Simulation summary

CrRu$_2$Ga in Fm$\bar{3}$m
functional: DFT (r2SCAN)
ρ: 10.16 g/cm3

Cs$_2$H$_2$S in C2/c
functional: DFT (r2SCAN)
ρ: 3.647 g/cm3
mean nearest-neighbour distance: 2.330 Å
cell parameter a: 10.13 Å
unit-cell parameter b: 5.747 Å
cell length c: 10.04 Å
angle between the a and c axes of the conventional cell: 110.9 °

MnGeSe$_3$ in R$\bar{3}$, temperature: 300 K
functional: r2SCAN+rVV10
remark: metallic, and in good metals electrons carry most of the heat; the lattice part leaves out scattering by electrons, so may be too high
a-axis lattice thermal conductivity of a single 100 nm grain: 3.7 W/(m K)
single-grain lattice thermal conductivity κ$_l$ (b axis, 100 nm grain): 3.7 W/(m K)
κ$_L$ ∥ c (within one 100 nm grain): 0.64 W/(m K)

TaNi$_5$Zn$_2$ in I4/mmm
functional: DFT (r2SCAN)
electron occupation of the 5d subshell per tantalum atom: 4.1
normalized first moment of the occupied Ta 5d projected density of states about E$_F$: -3.42 eV
electron occupation of the 3d subshell per nickel atom: 8.9
normalized first moment of the occupied Ni 3d projected density of states about E$_F$: -2.02 eV
electron occupation of the 3d subshell per zinc atom: 10
normalized first moment of the occupied Zn 3d projected density of states about E$_F$: -7.44 eV

SrRhSn$_5$ in P4/mmm
functional: DFT (r2SCAN)
DOS(E$_F$) (with SOC): 0.28 per eV per atom

Sn$_3$Se$_3$S in Cmcm
functional: hybrid DFT (HSE06)
computed E$_g$: 0.00 eV

TlBiS$_2$ (thallium bismuth sulfide) in R$\bar{3}$m, $\mathrm{H_{i}}$ defect, in the growth environment that most promotes this defect
functional: r2SCAN+rVV10 with HSE06 band edges
remark: further charges may be stable
E$_f$(q = +1, E$_F$ = E$_{VBM}$): 0.91 eV
E$_f$(q = -1, E$_F$ = E$_{VBM}$): 2.47 eV

Cs3Bi3S3Te2Se in Cm
functional: DFT (PBEsol)
remark: doubtful
mean electronic dielectric constant ε$_∞$: 9.474
long-wavelength refractive index n$_∞$ averaged over polarisation directions: 3.078

amorphous 64.9TiO$_2$·21.6La$_2$O$_3$·13.5Nb$_2$O$_5$
functional: r2SCAN+rVV10
remark: a learned potential made the glass
mass density: 4.968 g/cm3
Young's modulus of elasticity: 93.268 GPa
avg. CN of cations: 6.213
avg. bond length: 2.170 Å
per-atom formation energy: -3.397 eV/atom

Sr$_3$CaHfO$_6$ in R$\bar{3}$c
functional: an estimate of Ce³⁺'s light (PBEsol ΔSCF and a learned potential's force constants)
estimated Stokes shift for trivalent cerium: 0.25 eV
estimated bandwidth of each component of the Ce³⁺ emission doublet at 300 K: 202 meV

amorphous Zn19Te81 oxide
functional: r2SCAN+rVV10
remark: a learned potential made the glass
electronic dielectric constant ε$_{el}$: 4.43
static dielectric constant: 24.2

MAX-phase V$_2$GaC, uniaxial [11$\bar{2}$0] strain of +3.6%
functional: MS-PBEl
computed E$_g$: 0.00 eV